With r²SCAN, we obtain for LiCu2Ge in Fm-3m a signed spin polarisation of the current (majority +, minority −) of 0.00 %, a lowest plasma frequency ω_p along any direction of 7.78 eV, a free-carrier plasma frequency along the direction where it is highest of 7.78 eV, a bulk resistivity times mean free path, ρ_0λ of 9.3 10⁻¹⁶ Ω m², a ρλ along the best axis of 9.3 10⁻¹⁶ Ω m² and a ρ_0λ along the worst transport axis of 9.3 10⁻¹⁶ Ω m². Calculations on NaLiZnSe2 in P3m1 with RPA@r2SCAN yield an enthalpy of formation of -1.21 eV/atom. In the lab, C18H22N2O4 (P-1) shows a volume of 9.14 Å³/atom (293 K, diffraction). Calculations on C18H22N2O4 in P-1 with SevenNet-0+D3(BJ) (machine-learned potential) yield a volume of 8.2 Å³ per atom. Calculations on Cu on Zn's site in Zn3P2S8 in P-4n2 (site 2a at 0 0 0) with r2SCAN with HSE06 band edges (remark: further charges may be stable) yield an unpaired electron number in the q = 0 state of 1 and an unpaired electron number in the q = -1 state of 0.00.